DFT results

At the r2SCAN+U level, V2O5 (P42/mbc) (remark: without LO-TO splitting) shows a top zone-centre optical mode of 1094 cm-1. When V2O5 (layered V2O5 (PDF 41-1426), Pmmn) is measured, the highest zone-centre phonon is 996 cm⁻¹ (powder, operando Raman spectroscopy).

According to PBEsol, RbAgMgCl4 (No. 107) (remark: without LO-TO splitting) has a top zone-centre optical mode of 365 cm-1.

At the PBEsol level, SnSiGe2 (No. 6) (remark: without LO-TO splitting) shows a top zone-centre optical mode of 375 cm-1.

At the r2SCAN+rVV10 level, MgZnSn2As4 (I-4) (remark: without LO-TO splitting) shows a top zone-centre optical mode of 311 cm-1.

At the SOGGA11 level, Mg2SeTe (No. 166) (remark: without LO-TO splitting) shows a top zone-centre optical mode of 315 cm-1.

According to r2SCAN+D4, Ga3AlPAs3 (No. 25) (+1.5% (001) biaxial strain, out-of-plane dimension fixed) (remark: without LO-TO splitting) has a top zone-centre optical mode of 407 cm-1.

At the PBEsol level, CaZnGeS4 (No. 82) (remark: without LO-TO splitting) shows a top zone-centre optical mode of 397 cm-1.

At the r2SCAN level, tetragonal potassium hexafluoroantimonate (No. 132) (remark: has imaginary modes; without LO-TO splitting) shows a top zone-centre optical mode of 685 cm-1.

At the PBEsol level, Mg2Ni4AsP3 (No. 38) (applied [100]–[001] shear of +3.6%) (remark: without LO-TO splitting) shows a top zone-centre optical mode of 492 cm-1.

At the r2SCAN level, monosodium phosphoramidate (No. 173) (remark: without LO-TO splitting) shows a top zone-centre optical mode of 3085 cm-1.

At the PBEsol level, Rh2CuPb (No. 225) (remark: without LO-TO splitting) shows a top zone-centre optical mode of 189 cm-1.

At the r2SCAN+rVV10 level, MgZnSe2 (R3m) (remark: without LO-TO splitting) shows a top zone-centre optical mode of 301 cm-1.